DFT (PBEsol) gives B2 RuAl (space group Pm-3m) (+1.5% shear strain between [110] and [001]) an electronic DOS in a window of about ±0.2 eV centered on the Fermi energy of 0.778 states/eV per atom, an avg. Fermi velocity vF of 5.659 10⁵ m/s, a direction-averaged Drude plasma frequency of 7.893 eV, a direction-averaged ρλ of 5.510 10⁻¹⁶ Ω m², a strain energy per atom of 1.259 meV/atom and a shearing stress (τ) of 2.048 GPa.

DFT (PBEsol) gives NiPdPt2Si4 (space group Pm, #6) (-0.75% biaxial strain parallel to (001)) an electronic DOS in a window of about ±0.2 eV centered on the Fermi energy of 0.269 states/eV per atom, a strain energy per atom of 1.495 meV/atom and a ⟨σ∥⟩ (tension positive) of -2.150 GPa.

TPSS gives Pt2CuAl (space group P4/mmm) an electronic DOS in a window of about ±0.2 eV centered on the Fermi energy of 0.183 states/eV per atom and an avg. Fermi velocity vF of 6.193 10⁵ m/s.

PW91 predicts that Ge2NiTi (space group Pmn21, #31) has an electronic DOS in a window of about ±0.2 eV centered on the Fermi energy of 0.421 states/eV per atom.

DFT (PBEsol) gives CuNZn (space group F-43m, #216) an electronic DOS in a window of about ±0.2 eV centered on the Fermi energy of 0.155 states/eV per atom and an avg. Fermi velocity vF of 2.402 10⁵ m/s.

r2SCAN meta-GGA predicts that rock-salt AsSc (space group Fm-3m, #225) has an electronic DOS in a window of about ±0.2 eV centered on the Fermi energy of 0.108 states/eV per atom, a direction-averaged Drude plasma frequency of 2.582 eV and a direction-averaged ρλ of 52.87 10⁻¹⁶ Ω m².

DFT (PBE) gives B2 YZn an electronic DOS in a window of about ±0.2 eV centered on the Fermi energy of 1.153 states/eV per atom, an avg. Fermi velocity vF of 2.889 10⁵ m/s, a direction-averaged Drude plasma frequency of 4.162 eV and a direction-averaged ρλ of 10.06 10⁻¹⁶ Ω m².

rSCAN gives Al4CuIr (space group I422, #97) an electronic DOS in a window of about ±0.2 eV centered on the Fermi energy of 0.332 states/eV per atom.

DFT (PBEsol) predicts that face-centered cubic Ir (+3% biaxial strain parallel to (001)) has an electronic DOS in a window of about ±0.2 eV centered on the Fermi energy of 0.971 states/eV per atom, an avg. Fermi velocity vF of 7.465 10⁵ m/s, a direction-averaged Drude plasma frequency of 10.36 eV, an intraband plasma energy for polarisation parallel to the basal plane of 10.48 eV, a ħω_p,c of 10.11 eV and a direction-averaged ρλ of 3.750 10⁻¹⁶ Ω m². Measurements on Ir (Fm-3m) find a product of resistivity and mean free path of 3.8 10⁻¹⁶ Ω m² (film, 295 K, by Fuchs' model, Fuchs-Sondheimer fit of resistivity against thickness).

PBE+D4 gives fcc Al (+1.5% biaxial strain parallel to (001)) an electronic DOS in a window of about ±0.2 eV centered on the Fermi energy of 0.386 states/eV per atom, an avg. Fermi velocity vF of 14.89 10⁵ m/s, a direction-averaged Drude plasma frequency of 12.46 eV, an intraband plasma energy for polarisation parallel to the basal plane of 12.54 eV, a ħω_p,c of 12.28 eV and a direction-averaged ρλ of 5.044 10⁻¹⁶ Ω m². Measurements on unstrained Al (Fm-3m) find a plasma energy of 14.76 eV (Drude fit to measurements, epsilon infinity taken as 1), a plasma energy of 14.98 eV and a product of resistivity and mean free path of 7.6 10⁻¹⁶ Ω m² (single crystal, by Fuchs' model, residual resistivity against thickness). Measurements on unstrained Al (fcc, Fm-3m) find a plasma energy of 14.75 eV (optical).

DFT (PBE) gives the (001) surface of Ag2Cd (space group Immm) (4.5 Å film) an electronic DOS in a window of about ±0.2 eV centered on the Fermi energy of 0.326 states/eV per atom.

DFT (PBE) predicts that a slab cut parallel to the (100) plane of Co5Fe2 (slab thickness ca. 8 Å, Miller indices {310} in the underlying cubic lattice, Ti substitution at the outermost Fe positions) (remark: doubtful) has an electronic DOS in a window of about ±0.2 eV centered on the Fermi energy of 1.219 states/eV per atom, a degree of spin polarisation around EF of -63.37 % and a largest local spin magnetic moment μ_spin of 2.429 Bohr magnetons.

DFT-LDA predicts that AlB2-type B2Hf (space group P6/mmm, #191) (strained +1.5% in shear between [1-100] and [11-20]) has an electronic DOS in a window of about ±0.2 eV centered on the Fermi energy of 0.097 states/eV per atom, a strain energy per atom of 1.924 meV/atom and a shearing stress (τ) of 4.327 GPa.

r2SCAN meta-GGA predicts that rock-salt TiN (space group Fm-3m) has an electronic DOS in a window of about ±0.2 eV centered on the Fermi energy of 0.406 states/eV per atom, an avg. Fermi velocity vF of 7.320 10⁵ m/s, a direction-averaged Drude plasma frequency of 7.863 eV and a direction-averaged ρλ of 6.007 10⁻¹⁶ Ω m². Measurements on it find a plasma energy of 7 eV.

DFT (PBE) predicts that NaAlSi (space group P4/nmm) has an electronic DOS in a window of about ±0.2 eV centered on the Fermi energy of 0.136 states/eV per atom.

DFT-LDA predicts that Al2RhTa (space group P4/mmm, #123) has an electronic DOS in a window of about ±0.2 eV centered on the Fermi energy of 0.515 states/eV per atom and an avg. Fermi velocity vF of 5.031 10⁵ m/s.

r2SCAN meta-GGA gives F2HgNa (space group R-3m, #166) an electronic DOS in a window of about ±0.2 eV centered on the Fermi energy of 0.208 states/eV per atom and an avg. Fermi velocity vF of 4.421 10⁵ m/s.

r2SCAN meta-GGA gives θ-NTa (at 6 GPa) an electronic DOS in a window of about ±0.2 eV centered on the Fermi energy of 0.026 states/eV per atom.

vdW-DF-cx predicts that NV (space group P-62m, #189) (with the lattice vectors of TaN) (remark: doubtful) has an electronic DOS in a window of about ±0.2 eV centered on the Fermi energy of 0.419 states/eV per atom.

r2SCAN+D3(BJ) gives a freestanding sheet of HfPtSe3Te (space group Pm, #6) (1L nanosheet) an electronic DOS in a window of about ±0.2 eV centered on the Fermi energy of 0.183 states/eV per atom.

DFT-LDA gives IrO2 (space group P42/mnm) (+1.2% biaxial strain in the (001) plane) an electronic DOS in a window of about ±0.2 eV centered on the Fermi energy of 0.488 states/eV per atom.

DFT-LDA gives SrRu2P2 (space group I4/mmm) an electronic DOS in a window of about ±0.2 eV centered on the Fermi energy of 0.323 states/eV per atom.

DFT (PBEsol) predicts that CVZr (space group R3m, #160) has an electronic DOS in a window of about ±0.2 eV centered on the Fermi energy of 0.825 states/eV per atom, an avg. Fermi velocity vF of 3.072 10⁵ m/s, a Hill shear modulus of 60.35 GPa, a VRH Young's modulus of 161.6 GPa, an elastic stiffness c11 of 296.3 GPa and an elastic stiffness c12 of 110.2 GPa.

GFN1-xTB (tight binding) gives ZrS (space group P4/nmm) (+2.25% shear strain between [100] and [001]) (remark: doubtful: the cells may differ in a second way, such as a distortion that only some of them made, so their differences needn't come from the stated change) an electronic DOS in a window of about ±0.2 eV centered on the Fermi energy of 2.853 states/eV per atom, an avg. Fermi velocity vF of 0.759 10⁵ m/s, a strain energy per atom of -11.72 meV/atom and a shearing stress (τ) of -2.292 GPa.

DFT-LDA predicts that half-Heusler MgNiSb (space group F-43m) has an electronic DOS in a window of about ±0.2 eV centered on the Fermi energy of 0.454 states/eV per atom and an avg. Fermi velocity vF of 7.049 10⁵ m/s.

DFT-LDA predicts that BaZn2P2 (space group I4/mmm) has an electronic DOS in a window of about ±0.2 eV centered on the Fermi energy of 0.069 states/eV per atom.

WC predicts that Hf2Pd (space group I4/mmm, #139) has an electronic DOS in a window of about ±0.2 eV centered on the Fermi energy of 0.602 states/eV per atom and an avg. Fermi velocity vF of 4.785 10⁵ m/s.

DFT (PBE) predicts that γ-TiAl (space group P4/mmm) (-1.5% biaxial strain in the (001) plane) has an electronic DOS in a window of about ±0.2 eV centered on the Fermi energy of 0.914 states/eV per atom and an avg. Fermi velocity vF of 3.704 10⁵ m/s.

r2SCAN+SOC gives Mo3N4Ru (space group P-6m2, #187) an electronic DOS in a window of about ±0.2 eV centered on the Fermi energy of 0.527 states/eV per atom.

r2SCAN+SOC predicts that AgAuPd2Sn (space group P3m1, #156) has an electronic DOS in a window of about ±0.2 eV centered on the Fermi energy of 0.396 states/eV per atom.

RPBE gives Nb (space group Im-3m, #229) an electronic DOS in a window of about ±0.2 eV centered on the Fermi energy of 1.471 states/eV per atom and an avg. Fermi velocity vF of 5.758 10⁵ m/s.

DFT (PBE) predicts that nickeline (AsNi) (space group P63/mmc, #194) has an electronic DOS in a window of about ±0.2 eV centered on the Fermi energy of 0.560 states/eV per atom.